compound, space group, system, theory, remark, result, experimental value
KLiPO3F·H2O, P21/c, at 300 K, r2SCAN meta-GGA, -, median vg (heat carriers) 2.3 km s⁻¹, -
Ba5Bi2O10, Cc, "N on O's site, site 4a at 0.32 0.07 0.13", HSE06 hybrid DFT, -, (+/0) level relative to the valence band maximum 1.07 eV; (+/0) level's depth below the conduction band minimum 1.71 eV; (0/-) level relative to the valence band maximum 1.92 eV; (0/-) level's depth below the conduction band minimum 0.87 eV, -
orthorhombic CoMnSi, -, -, PBEsol+DMFT at 600 K with a fixed double counting, -, magnetic-ion contribution to the states at the poorer edge of the DMFT gap (0 if there is no gap or a wide band sets it) 0.00 %; mean long-time local moment on manganese in dynamical mean-field theory 2.94 μB, -
CaLaZn3, Cmcm, -, r2SCAN meta-GGA, -, shortest Zn–Zn bond length 2.60 Å; NN Ca–Zn separation 3.08 Å; NN La–Zn separation 3.25 Å, -
HfSc₂O, "P6₃/mmc, no. 194", -, DFT (PBEsol), -, lowest optical phonon frequency at Γ (imaginary shown as negative) 41.98 cm-1; phonon-limited in-plane resistivity ρab at room temperature 73.11 micro-ohm cm; phonon-limited resistivity along the c axis at room temperature 39.74 micro-ohm cm; e-ph coupling constant 0.465; average distance an electron travels between collisions at room temperature 3.186 nm, -
CaY2Pd3, P4/mmm, -, r2SCAN meta-GGA, -, incompressibility 75 GPa, -
MoScMgO₄, "Imma, no. 74", -, r2SCAN+U, -, isochoric specific heat capacity (298 K) 0.574 J/g·K, -
P4̄3n Ag₃PO₄(110) grown on F4̄3m AlSb(110), -, -, r2SCAN+rVV10, -, work of interfacial separation 1.73 J m⁻²; shortest distance across the interface 1.74 Å; interface dipole 0.000564 eV, -
PdBaAs, "P6̄m2, no. 187", "(112̄0) facet, 4.3 Å thick", r2SCAN meta-GGA, doubtful, electronic density of states near the Fermi level (within about 0.2 eV) 1.038 states/eV per atom, -
Zr₇Ca₂O₁₆, "R3̄, no. 148", -, r2SCAN meta-GGA, -, mh (∥ ab) 2.6 m0, -
Co4RhS8, C2/m, -, r2SCAN meta-GGA, -, bare plasma frequency ωpl 1.89 eV; √⟨v_F²⟩ 1.82 ×10⁵ m/s; product of electrical resistivity ρ and carrier mean free path λ 28.2 ×10⁻¹⁶ Ω m²; minimum plasma energy ħω_p 1.40 eV; maximum plasma energy ħω_p 2.13 eV; ρλ product along the best axis 24.4 ×10⁻¹⁶ Ω m², -
KTb(C₂O₄)(SO₄)·H₂O, "P2₁/c, no. 14", -, r2SCAN+rVV10, -, atomic volume 11.5 Å³ per atom, "volume = 12.00 Å³/atom (173 K, diffraction)"
WFrCl₆, "C2/c, no. 15", -, r2SCAN+U+rVV10, -, "5d orbital population per W atom (occupied states) 4.1; 3p orbital population per Cl atom (occupied states) 5.4; chlorine 3p band centre (filled states only, valence band top at zero) -2.48 eV", -
Li₂MgSiS₄, "C2, no. 5", -, DFT (PBEsol), -, median optical transition energy E_med 6.967 eV; ΔE relative to the I4̄2m configuration -8.018 meV/atom, -
Cr₈FeZn₃Se₁₆, "R3m, no. 160", -, r2SCAN meta-GGA, -, average QTAIM atomic volume of Zn 15.0 Å3; average QTAIM atomic volume of Fe 14.8 Å3; average QTAIM atomic volume of Cr 10.7 Å3; average QTAIM atomic volume of Se 27.4 Å3, -
In₃TlNa₂I₆, "C2/m, no. 12", -, r2SCAN+rVV10, -, formation energy -0.83 eV atom⁻¹, -